Simulation summary

We ran HSE06 on TiP2O7 (space group P21) and found that its computed energy gap is 4.64 eV.
When the (10-10) face of YbCdSn (space group #189) (19.4 Å thin film) is calculated with PBEsol, the computed energy gap is 0.00 eV. In the lab, bulk YbCdSn (P-62m) shows a band gap of 0 eV (a metal, no gap).
We ran PBEsol on rock salt magnesium selenide (space group #225) (uniaxial strain ε = +1.2% along [001]) and found that its computed energy gap is 1.70 eV. As measured, unstrained MgSe (zinc blende, F-43m) has a band gap of 4.05 eV (300 K).
When Ba3SrHf2S8 (space group C2) is calculated with HSE06, the computed energy gap is 3.93 eV.
When ordered Zn0.5Cd0.5I2 (space group #17) is calculated with HSE06, the computed energy gap is 3.67 eV.
We ran vdW-DF3-opt1 on Au3NbSe2Te2 (space group Cmm2) (on the lattice of Ag3NbSe2Te2) and found that its computed energy gap is 0.43 eV.
When Li4BeCl6 (space group Cc) is calculated with HSE06, the computed energy gap is 7.30 eV.
We ran r2SCAN+rVV10 on Ag4Se (space group Cmcm) and found that its computed energy gap is 0.00 eV.
We ran MS1 on AgTaO3 (space group Pm-3m) and found that its computed energy gap is 2.13 eV.
We ran r2SCAN on Na3Zn2P3 (space group #2) (spin polarization neglected) and found that its computed energy gap is 1.09 eV.
When ordered Mo0.75W0.25O3 (space group #8) (+1% isotropic strain within the (001) plane) is calculated with LDA, the computed energy gap is 1.73 eV.
When Pd12PtZn3 (space group #123) is calculated with r2SCAN, the computed energy gap is 0.00 eV.
We ran r2SCAN on LaAg9Zn3 (space group #12) and found that its computed energy gap is 0.00 eV.
We ran HSE06 on CaSnVO5 (space group #15) and found that its computed energy gap is 2.84 eV.
When BaFe2O4 (barium monoferrite) (space group #36) is calculated with HSE06, the computed energy gap is 4.65 eV.
When KLiBe2F6 (space group #15) is calculated with HSE06, the computed energy gap is 10.08 eV.
When BaGdCuSe2S (space group #63) is calculated with HSE06, the computed energy gap is 1.81 eV.
We ran HSE06 on Y6P3TeSe2 (space group #12) (cell parameters taken from Sc6P3TeSe2) and found that its computed energy gap is 0.00 eV.
We ran PBEsol+D3 on TeO2Br2 (space group #123) and found that its computed energy gap is 0.00 eV.
We ran HSE06 on TlAg2AlSe4 (space group I-4) and found that its computed energy gap is 1.02 eV.
When InTi4N5 (space group #166) is calculated with r2SCAN, the computed energy gap is 0.00 eV.
We ran HSE06 on ZrSnSe4 (space group #44) and found that its computed energy gap is 1.34 eV.
When ordered Sn1.5Si1.5N4 (space group #6) is calculated with LAK, the computed energy gap is 2.38 eV.
We ran HSE06 on a random substitutional alloy of Ni0.5Zn0.5WO4 (space group #13) and found that its computed energy gap is 4.15 eV.